DFT results

HSE predicts that orthorhombic Zr2InAl [Cmmm, #65] has an electronic DOS in a window of about ±0.4 eV centered on the Fermi energy of 0.527 states/eV per atom.
GGA-PBEsol gives monoclinic Mg2ZnHgSSe3 [Pm, #6] (under 4 GPa pressure) a hole effective mass (harmonic mean over directions) of 0.274 m_0.
r²SCAN gives stannite-type Ag2ZnSnS4 a Fröhlich coupling constant α_h of 0.75 and a Fröhlich coupling constant α_e of 0.34.
r²SCAN gives rhombohedral La8RhIr4 [R-3m, #166] an asymmetry parameter η of the Rh EFG tensor of 0.00.
r²SCAN with HSE06 band edges predicts that an oxygen vacancy (V(O)) in monoclinic Sr2BiScO6 [P21/c, #14] (site multiplicity 4, Wyckoff letter e, coordinates 0.25 0.71 0.04) (remark: further charges may be stable) has a spectral width of the emission at T = 300 K (h⁺ capture, initial q = +1) of 0.60 eV.
r²SCAN gives Sc6GaSb2 [P-62m] a real part of the dielectric function at 633 nm of 1.3 and an optical dielectric constant (imaginary part, 633 nm) of 19.
r²SCAN with HSE06 band edges gives potassium on the barium site (K(Ba)) in orthorhombic Ba2In2O5 [Ima2, #46] (defect formation energy minimized over growth conditions) (remark: further charges may be stable) a formation energy in the 0 charge state with the Fermi level at the valence band maximum of 1.77 eV and a formation energy in the -1 charge state with the Fermi level at the valence band maximum of 2.06 eV.
r²SCAN+rVV10 predicts that monoclinic Ag2Sn3Se4 [C2/m, #12] has a ratio of bulk to shear moduli (K/G) of 2.06, a longitudinal wave velocity of 3.24 km/s, a shear wave velocity of 1.76 km/s, a Debye velocity of 1.96 km/s, a θ_D of 200 K and a glass limit of κ_lat of 0.44 W/(m K).
r²SCAN+D3(BJ) gives ZrSn2S5Se [P3m1] (+1.6% biaxial strain in the (0001) plane) a wavenumber of the lowest-lying optical phonon at the Brillouin zone centre (negative if imaginary) of 21.77 1/cm.
GGA-PBEsol predicts that SrCuSn2Si [I4mm] has a wavenumber of the lowest-lying optical phonon at the Brillouin zone centre (negative if imaginary) of 86.09 1/cm.
r²SCAN predicts that Rb2CdPb [Cmcm] has a convex hull distance ΔE_hull of 0.0 meV/atom, a cohesive energy (E_coh) of 1.61 eV/atom, a ρ of 4.73 g/cc and a DFT+SOC formation energy of -0.279 eV/atom.
r²SCAN+U gives triclinic CaTi4O8 [P-1, #2] a minimum titanium–oxygen bond distance d_min of 1.87 Å and a minimum calcium–oxygen bond distance d_min of 2.37 Å.
r²SCAN+rVV10 predicts that cubic Ca6In2NS [Fm-3m, #225] has an unsigned quadrupole coupling constant (QCC) of In of 0.944 MHz, a highest NQR transition frequency for In of 0.157 MHz, a principal component of the electric field gradient at the nitrogen site of -0.119 ×10²¹ V/m², an asymmetry parameter η of the N EFG tensor of 0.00, an unsigned quadrupole coupling constant (QCC) of N of 0.059 MHz and a highest NQR transition frequency for N of 0.044 MHz.
r²SCAN gives tetragonal Rb4AgCu3F12 [I4/mmm, #139] an effective mass of electrons in the (001) plane of 1.4 m_0 and an electron effective mass m_e* along the c direction of 4.2 m_0.
r²SCAN+rVV10 predicts that orthorhombic InGa4I5 [Immm, #71] has a minimum gallium–iodine bond distance d_min of 3.21 Å and a minimum indium–iodine bond distance d_min of 3.29 Å.
r²SCAN gives a (100) slab of B2 ScCo (terminated by a half-occupied layer of Co, with Sc beneath) a shift of the outer Co atoms toward the vacuum, relative to the slab midplane of -0.35 Å.
r²SCAN shifted to the HSE06 gap predicts that AgCO3 [C2/c] has a theoretical absorption threshold measured from the band-gap energy of 0.06 eV, a photon energy at which the direct absorption coefficient reaches 10 μm⁻¹ of 1.88 eV, an α_dir(589 nm) of 66 per μm and a maximum theoretical PV efficiency for a 0.5-micrometer-thick absorber (direct absorption only) of 24.4 %.
r²SCAN predicts that a (0001) slab of rhombohedral LaGaN [R-3m, #166] (N-terminated, with La beneath) has a direction-averaged surface stress (tensile positive) of 3.5 N/m.
r²SCAN+U gives tetragonal Mg3CoFe8O16 [I-42d, #122] a net magnetic moment μ of 1.32 Bohr magnetons per atom.
r²SCAN gives hexagonal La3Al4Sn2 [P-62m, #189] an interband contribution to ε_2 at 3 eV of 17 and an interband contribution to ε_2 at 5 eV of 6.2.
r²SCAN gives monoclinic Cd2MnS3 [Cm, #8] a θ_CW of -310 K.
HSE gives rhombohedral CuCmO2 [R-3m, #166] (temperature: 300, grain: 50) a 4-phonon scattering normalised by total scattering for heat-transporting modes at 300 K (phonon Boltzmann equation, HSE06 hybrid DFT) of 14.9 %, a phonon MFP at 50% of cumulative κ_L at 300 K from the HSE06 Boltzmann transport equation of 176.9 nm and a bulk-normalised phonon thermal conductivity κ_ph/κ_ph,bulk at grain size d = 50 nm and T = 300 K (HSE06) of 34 %.
PET-MAD-S 1.6 (machine-learned potential) predicts that Mg2Pb3S3Se2 [R-3m] has a C44 of 39.39 GPa, a Poisson's ratio (Voigt–Reuss–Hill average) of 0.279, a polycrystalline longitudinal sound velocity of 3.942 km/s, a v_t (polycrystal) of 2.183 km/s and a Debye temperature from elastic constants of 250.5 K.
r²SCAN predicts that tetragonal BaNiSn3 [I4mm, #107] (+1% (001) biaxial strain) has a wavenumber of the lowest-lying optical phonon at the Brillouin zone centre (negative if imaginary) of 76.57 1/cm.
r²SCAN+U with the gap of HSE06, with independent particles gives trigonal Cu3Co2AlO6 [P-3m1, #164] an extinction coefficient κ of the film at a wavelength of 248 nm of 1.59 and an optical constant n of the film at a wavelength of 248 nm of 2.77.
r²SCAN gives trigonal Ba2InRuO6 [P-3m1, #164] a hole effective mass m_h* in the (001) plane of 3.8 m_0 and an effective mass of holes in the c direction of 12 m_0.
HSE gives a niobium vacancy (V(Nb)) in monoclinic SrNb2O6 (site multiplicity 4, Wyckoff letter e, coordinates 0.48 0.03 0.36) an ε(0/2−) − E_v of 2.40 eV, an E_c − ε(0/2−) of 2.13 eV, an ε(2−/5−) − E_v of 2.41 eV and an E_c − ε(2−/5−) of 2.12 eV.
r²SCAN gives monoclinic La3Ni4Ga2 [C2/m, #12] a bulk modulus K of 85 GPa.
r²SCAN + SOC predicts that NaCu3O2 [Ibam] has a valence-band spin-splitting energy of 0.00 meV, a spin-splitting coefficient α_VB of 0.00 eV Å, an energy separation of the spin-split conduction bands of 0.00 meV and a conduction-band spin-splitting coefficient α of 0.00 eV Å.
r²SCAN predicts that rhombohedral Ti3RuSe6 [R-3, #148] has an elastic modulus c15 of -3.3 GPa.
Measurements on MgNi (P4/mmm) find a = 2.997, c = 3.166 Å. r²SCAN gives tetragonal MgNi [P4/mmm, #123] a ρ of 5.042 g/cc, an average nearest-neighbour interatomic distance of 2.612 Å, a length of lattice vector a of 2.941 Å, a c-axis length of 3.161 Å and an average Mg-site bond length (12 nearest neighbors) of 2.722 Å.
r²SCAN+rVV10 gives tetragonal Fr2PtH4 [I4/mmm, #139] a hole effective mass m_h* in the (001) plane of 4.0 m_0.